M-type holmium tantalate, O$_{\mathrm{i}}$ by r²SCAN with HSE06 band edges (remark: 4f levels left out) -> (+/2+) defect level above the top of the valence band 0.54 eV, (+/2+) defect level below the bottom of the conduction band 5.18 eV, (0/+) defect level above the top of the valence band 0.87 eV, (0/+) defect level below the bottom of the conduction band 4.85 eV, (2-/0) defect level above the top of the valence band 2.77 eV, (2-/0) defect level below the bottom of the conduction band 2.94 eV
LiGa(110) on a ScVO$_4$(100) substrate by r²SCAN+rVV10 (remark: this method failed a lab check: work of separation) -> ideal work of separation (W$_{sep}$) 1.03 J/m²
monoclinic Mn$_4$O$_7$F (space group No. 7) by r²SCAN+U -> density of electronic states at ε$_F$ 0.059 per eV per atom
monoclinic Zr$_2$FeCo$_6$ (space group No. 12) by r2SCAN -> minimum Fe–Co interatomic distance 2.36 Å, distance between nearest cobalt atoms 2.39 Å, minimum Zr–Co interatomic distance 2.77 Å
rhombohedral PtSe (space group No. 160), +3% biaxial strain in the (0001) plane by HSE06 -> lowest zone-centre optic mode frequency (negative when imaginary) 74.69 cm^-1
cubic Rb$_4$PbCu$_3$F$_{12}$ (space group No. 229) by r²SCAN+U -> minimum Cu–F interatomic distance 1.89 Å, minimum Pb–F interatomic distance 2.37 Å, minimum Rb–F interatomic distance 3.01 Å
B2 calcium oxide by PBEsol -> E − E$_{rocksalt}$ 461.4 meV atom⁻¹
Au2InGaTe4 (space group I-4) by r²SCAN+rVV10 -> theoretical electronic band gap 0.00 eV
monoclinic Cu$_4$CoGe$_2$S$_7$ (space group No. 5) by r2SCAN -> ΔE to next VB (same spin) 0.16 eV
rhombohedral LaCdPS (space group No. 166) by PBEsol -> Voigt–Reuss–Hill shear modulus 28.54 GPa, aggregate Young's modulus Y (VRH) 74.85 GPa, C11 106.5 GPa, C12 54.70 GPa, C13 44.25 GPa
Fe2PtAl (space group F-43m) by r2SCAN -> net magnetization 1.19 T, P(E$_F$) -27 %
orthorhombic Ru$_2$Ir$_2$Co (space group No. 71) by optB88-vdW -> magnetization M 0.14 μB/atom
monoclinic BaLa$_2$F$_8$ (space group No. 12) by r2SCAN -> average Bader volume of Ba 23.8 Å^3, average Bader volume of La 17.6 Å^3, average Bader volume of F 14.6 Å^3
Pb2CdI6 (space group P-31m) by HSE06+D3 -> lattice parameter a 7.828 Å, unit-cell parameter c 7.156 Å, ρ$_{calc}$ 5.633 g/cm³, ⟨d$_{NN}$⟩ 3.072 Å, smallest first-neighbour distance of iodine 3.026 Å, longest I bond length in the first coordination shell 3.232 Å
monoclinic ZnMnGe$_2$O$_6$ (space group No. 15) by HSE06 -> theoretical electronic band gap 2.71 eV
tetragonal Ta$_2$VRu (space group No. 123) by PBEsol -> ρ$_{calc}$ 13.94 g/cm³, ⟨d$_{NN}$⟩ 2.702 Å, lattice parameter a 3.115 Å, unit-cell parameter c 6.309 Å, mean nearest-neighbour (NN) distance of ruthenium for a coordination number of 8 2.725 Å
tetragonal Sr$_2$Pd$_5$Sb$_2$ (space group No. 123) by r2SCAN -> mean imaginary dielectric constant ε₂ due to interband transitions at wavelengths of 800 to 2500 nm 17
Zn2AsBr (space group I-42d) by PBEsol -> volume 24.4 Å³ per atom
monoclinic Mg$_2$MnNb$_2$O$_8$ (space group No. 15) by r²SCAN+U -> theoretical direct gap E$_g$^dir 2.92 eV, theoretical band-gap energy (incl. SOC) 2.89 eV
orthorhombic barium tungstate (BaWO$_4$) (space group No. 63) by r2SCAN -> volume 14.2 Å³ per atom
ScTi2B4C (space group P63/mmc) by phonons alone in r²SCAN, at 300 K -> r2SCAN electron mean free path at 300 K 16.2 nm
Sr3RuC4 (space group C2/m) by r2SCAN -> formation energy from the elements -0.10 eV atom⁻¹
monoclinic MgBe$_2$Te$_3$ (space group No. 9), Li$_{\mathrm{Be}}$, site 4a at 0.5 0.24 0.99 by HSE06 -> (-/0) defect level above the top of the valence band 0.09 eV, (-/0) defect level below the bottom of the conduction band 2.67 eV
tetragonal HfTi$_2$Pt$_4$Sb$_4$(110) surface (space group No. 121), terminated by HfPt$_2$Sb$_2$ over Pt and, on the other side, terminated by Pt over Ti$_2$Sb$_2$ by r2SCAN -> mean surface energy γ 1.47 J/m², mean direction-averaged surface stress (tensile positive) 1.7 N/m
M'-type yttrium tantalate by r2SCAN -> formation energy from the elements -3.60 eV atom⁻¹ [measured: formation enthalpy = -2067 kJ/mol, or -3.571 eV/atom (M' monoclinic, powder, 298 K, oxide melt solution calorimetry with literature oxide enthalpies)]
orthorhombic Fr$_4$AuBr$_3$ (space group No. 65) by HSE06 -> theoretical electronic band gap 3.64 eV
GeS2 (space group P42/nmc) by rev-vdW-DF2 -> ΔE (vs. I$\bar{4}$2d phase) 24.30 meV atom⁻¹
orthorhombic niobium (Nb) (space group No. 70), +1.5% biaxial strain in the (010) plane by PET-OMAD-S (machine-learned potential) (remark: without LO-TO splitting) -> highest phonon wavenumber at q = 0 (without LO–TO splitting) 206 cm^-1
cubic HgCd$_3$Se$_4$ (space group No. 215) by Stillinger-Weber (force field) -> lowest zone-centre optic mode frequency (negative when imaginary) 83.32 cm^-1
Y6InBiO2 (space group Fm-3m) by r2SCAN -> formation energy from the elements -1.53 eV atom⁻¹
monoclinic La$_6$AsP$_2$Se$_3$ (space group No. 12) by r²SCAN+rVV10 -> minimum La–P interatomic distance 2.97 Å, minimum La–As interatomic distance 3.01 Å, minimum La–Se interatomic distance 3.07 Å
rhombohedral BaMn(BO$_3$)$_2$ (space group No. 148), at 300 K by r²SCAN+U -> median speed of heat-carrying phonons along the highest-κ direction 2.6 km/s, τ$_{median}$ of heat carriers along the axis of largest κ 9.1 ps